Calculated properties

stannite copper iron tin sulfide
functional: r2SCAN meta-GGA
volume: 20 Å³/atom
experiment: volume 19.91 Å³/atom (diffraction)

Sr4OBr6 (space group P63mc)
functional: r²SCAN+rVV10 and r²SCAN
remark: signs depend on the cell's orientation
piezoelectric strain coefficient (d15): 2.4 pC/N
piezoelectric strain coefficient (d31): 1.7 pC/N
piezoelectric strain coefficient (d33): -4.3 pC/N